Computed values

compound & space group & system & functional & remark & calculated energy band gap [eV] & experimental value \\
\hline
SmHO & F-43m & - & HSE & 4f levels left out & 4.72 & - \\
CrBa2O5 & C2/m & - & HSE & - & 2.35 & - \\
C11H11FO2 & P21 & - & HSE & - & 4.64 & - \\
Zn2NiFe & P4/mmm & - & BLYP & - & 0.00 & - \\
reidite (ZrSiO4) & I41/a & +0.75% biaxial strain in the (110) plane & CAM-B3LYP & - & 9.33 & unstrained ZrSiO4 (phase not stated): band gap 6.5 eV (approximate) \\
MnLiFrS2 & I-4m2 & - & r2SCAN+rVV10 & - & 2.44 & - \\
UNI & P4/nmm & - & MS1 & doubtful & 0.00 & - \\
Ag2KPS4 & I-42m & based on the r2SCAN crystal structure & G0W0@HSE06 & - & 2.77 & optical gap 2.92 eV (at an unstated temperature, from a Tauc plot) \\
HgSiCl6 & R-3 & - & HSE & - & 2.66 & - \\
MgSO4 & I-4 & - & SCAN & - & 6.24 & - \\
Na2Li2TcO4 & C2/m & - & HSE & - & 3.05 & - \\
ordered Na0.5Li0.5YCl4 & Cmmm & - & HSE & - & 5.27 & - \\